tetragonal CuAlS₂(101) with a cubic ZrIr₃(110) overlayer
functional: r2SCAN+rVV10
remark: this method failed a lab check: work of separation
work of separation: 2.53 J/m²

Li₃CuO₂ in Ibam
functional: r2SCAN meta-GGA
energy offset between the first and second valence bands: 1.26 eV

RbBaCaH₃S in P4/nmm
functional: HSE06 hybrid DFT
calculated Eg: 3.77 eV

SrZn₂P₂ in P-3m1, start: r²SCAN
functional: GW (G₀W₀@r2SCAN)
calculated Eg: 1.67 eV
experiment: band gap = 1.7 eV (powder, diffuse reflectance)

Sc₄Co₂IrCu in R-3m
functional: r2SCAN meta-GGA
Co-projected spin moment magnitude from a calculation with spin-orbit coupling: 1.45 Bohr magnetons

HfZr2N3 in P-6m2, neutral N vacancy (site 3 of 3), 48-atom cell
functional: HSE06 hybrid DFT
DOS near EF (about ±0.4 eV): 0.222 states/eV per atom

WPt9In2 in P4/mmm, neutral In vacancy, 24-atom cell, from the pure elements
functional: HSE06 hybrid DFT
remark: doubtful: it includes the strain energy of another functional's geometry
E_form: 3.18 eV

Pb₂AcUS₆ in R3
functional: r2SCAN+rVV10
electron band mass: 15.00 m_e

ordered Hg₀.₂Cd₀.₈S(11-26) in R3m
functional: r2SCAN+rVV10
remark: perhaps lowered by a distortion
surface energy γ: 0.70 J/m²

KHoW2O8 in C2/c
functional: r2SCAN meta-GGA
electron polaron coupling constant α: 5.38
conduction-band polaron binding energy: 363 meV
αh: 7.12
⟨ħω_LO⟩: 62 meV

La₂Hf₂O₅Te₂ in I4/mmm, at T = 600 K
functional: r2SCAN+rVV10
median speed of heat-carrying phonons along the highest-κ direction: 1.9 km/s
median phonon scattering time for heat-carrying modes in the direction of best heat conduction: 7.5 ps

TbRh₄B₄ in P4₂/nmc
functional: r2SCAN meta-GGA
reflectance at a wavelength of 450 nm: 53 %
reflectance at a wavelength of 550 nm: 51 %
reflectance at a wavelength of 633 nm: 53 %
reflectance at a wavelength of 650 nm: 55 %

BaBe₈As₂P₄ in Immm, temperature: 300, mass of: Ba, mass: 87.6
functional: Boltzmann equation in r2SCAN+rVV10, with Ba's mass set to 87.6
remark: without scattering by electrons
average lattice thermal conductivity at 300 K (BTE, r2SCAN) with the atomic mass of one element changed: 10.26 W/mK
lattice thermal conductivity along the most conductive direction at 300 K (BTE, r2SCAN, atomic mass of one element changed): 13.76 W/mK
κ_lat along the lowest-conductivity axis (T = 300 K, BTE, r²SCAN, mass of one atomic species changed): 3.59 W/mK
lattice thermal conductivity anisotropy κ_max/κ_min at 300 K with one element's mass changed (BTE, r2SCAN): 3.83
r2SCAN BTE isotope-pure κph at T = 300 K, averaged over directions, with one element assigned a different mass: 10.28 W/mK
κL along a at 300 K (BTE, r2SCAN, one element's mass modified): 13.43 W/mK

YAg₂GaS₄ in P1
functional: HSE06 hybrid DFT
calculated Eg: 1.76 eV

Cr(110)/polar orthorhombic hafnia-structured HfO₂(110) stack
functional: r2SCAN+rVV10
interfacial separation: 1.44 Å

ordered In₀.₂Ga₀.₈Sb(100) in I-4, thickness t = 4.9 Å
functional: HISS+SOC
surface IP: 4.80 eV

glassy Pb₀.₄Bi₀.₃₅Ga₀.₂₅O₁.₃
functional: r2SCAN+rVV10
remark: a learned potential made the glass; this method failed its lab check; its conductivities tend to be low
600 K thermal conductivity by the Allen-Feldman (AF) method: 0.434 W/mK

CaNiCu₂ in R-3m
functional: r2SCAN meta-GGA
formation energy: -0.06 eV per atom

Rh₂ZnIn in Fm-3m
functional: r2SCAN meta-GGA
Rh–In nearest-neighbor distance: 2.68 Å
Rh–Zn nearest-neighbor distance: 2.68 Å

RbAu₃Ga₄S₈ in Pbam
functional: r2SCANh
remark: without LO-TO splitting
top zone-centre optical mode: 414 cm-1

Ca₅Ti₂N₆ in P-1
functional: r2SCAN meta-GGA
B/G: 2.09
vl: 6.95 km/s
shear sound velocity: 3.76 km/s
Debye sound velocity vD: 4.20 km/s
Debye temperature θD: 507 K
minimum lattice contribution to the thermal conductivity: 1.3 W/mK

ordered ZrS₁.₅Se₀.₅ in C2/m, P_Se, substituted fraction x = 1/6
functional: PET-OMat-S (machine-learned potential)
remark: doubtful: it includes the strain energy of another functional's geometry
ΔE_sub: 2.02 eV

CdMn₂O₄ (cadmium manganite) in I4₁/amd, u: 10.0, double counting: following, bands: pbesol, kelvin: 600
functional: PBEsol+DMFT at 600 K with U = 10 eV
relative DMFT spectral weight of the magnetic ions at the poorer gap edge (taken as 0 for no gap or a gap set by a wide band): 61 %

crystalline TiV on top of ZrO₂
functional: r2SCAN with HSE06 band edges
remark: a learned potential made the glass; doubtful
EF − Ev at the interface: 4.247 eV

PdTiTeO₆ in P-31c
functional: r2SCAN meta-GGA
square root of the per-axis mean-square displacement (MSD) of Pd at 298 K: 0.069 Å
square root of the per-axis mean-square displacement (MSD) of Ti at 298 K: 0.075 Å
square root of the per-axis mean-square displacement (MSD) of Te at 298 K: 0.061 Å
square root of the per-axis mean-square displacement (MSD) of O at 298 K: 0.078 Å

Y₂Mg₃Cu in P6₃/mmc
functional: r2SCAN meta-GGA
Mg–Cu nearest-neighbor distance: 2.86 Å
Y–Mg nearest-neighbor distance: 3.35 Å

Co₂RhIr in P4mm
functional: r2SCAN meta-GGA
ρλ along the worst axis: 20.5 ×10⁻¹⁶ Ω m²

Tl₂Sb₄S(0001) in P-3m1
functional: r2SCAN+rVV10
surface energy γ: 0.20 J/m²

Ca₄Ag₃Ga in Pmm2
functional: r2SCAN meta-GGA
reflectance at a wavelength of 450 nm: 58 %
reflectance at a wavelength of 550 nm: 66 %
reflectance at a wavelength of 633 nm: 66 %
reflectance at a wavelength of 650 nm: 68 %

UB2C in Pmma
functional: r2SCAN meta-GGA
cell volume per atom: 11.1 Å³ per atom

NbMoSe₃Te in P-3m1, Sb_Te, substituted fraction x = 1/6
functional: r2SCAN+SOC
DOS near EF (about ±0.4 eV): 0.442 states/eV per atom

Cd₂SnSe₄(101) in I-4
functional: r2SCAN+rVV10
surface energy γ: 0.60 J/m²